DFT results

## monoclinic ordered Ta0.5Nb0.5As2 [Cm, no. 8], -1.5% uniaxial strain along [001]
GAM results
lowest optical-branch frequency at the BZ center (negative for an imaginary mode): 117.9 cm-1

## Pt(111)–anti-anatase-type Mo2N(100) interface
r²SCAN+rVV10 results
separation between the metal and substrate slabs: 2.25 Å

## orthorhombic ScPTe [Pmmn, no. 59]
r²SCAN+rVV10 results
average interband ε₂ between 800 and 2500 nm: 8.2

## SrZrAs2 [R-3m], (10-14) surface, ending in As over SrZr
r²SCAN+rVV10 results
surface relaxation Δz of the outer As atoms (relative to the slab center, outward positive): 0.04 Å

## orthorhombic Mn3CuAl4 [Pmmm, no. 47]
MS-B86bl results
calculated band gap: 0.00 eV

## tetragonal Cu3AlSe4 [I-42m, no. 121]
r²SCAN results
occupation n_3d per Cu atom: 9.6
band center ε_3d − EF of occupied Cu states: -2.29 eV
occupation n_3p per Al atom: 1.7
occupation n_4p per Se atom: 4.7
band center ε_4p − EF of occupied Se states: -3.31 eV

## huntite-type TmAl3(BO3)4
r²SCAN shifted to the HSE06 gap results
RI (long-wavelength limit): 1.71
high-frequency relative permittivity: 2.93
n at 589 nm: 1.73
optical birefringence (λ → ∞): 0.060
Δn at 589 nm: 0.062
Abbe number (νd): 81

## monoclinic ordered HfPtZn0.5Hg0.5 [C2/m, no. 12], +1.6% biaxial strain in the (001) plane
SevenNet-l3i5 (machine-learned potential) results
energy relative to the unstrained structure: 4.409 meV atom⁻¹
half-trace of the in-plane stress tensor (compression negative): 2.452 GPa

## monoclinic VF5 [P2_1, no. 4]
r²SCAN+rVV10 results
mean Bader charge on vanadium atoms: 2.61 e
mean Bader charge on fluorine atoms: -0.52 e

## AgAlSi3O8 [P-1]
r²SCAN results
mean ε∞: 2.60
average total dielectric constant (electronic + ionic): 6.1
average polar optical phonon energy ħω_po: 51 meV
average phonon energy ⟨ħω⟩: 63 meV

## ThAl2 [P6/mmm]
DFT-LDA results
E_form: -0.40 eV atom⁻¹
experimental value: formation enthalpy = -140 kJ/mol (298 K, direct synthesis calorimetry)

## orthorhombic PdSe2F [C222_1, no. 20]
MS-PBEl results
average volume per atom: 19.3 A^3/atom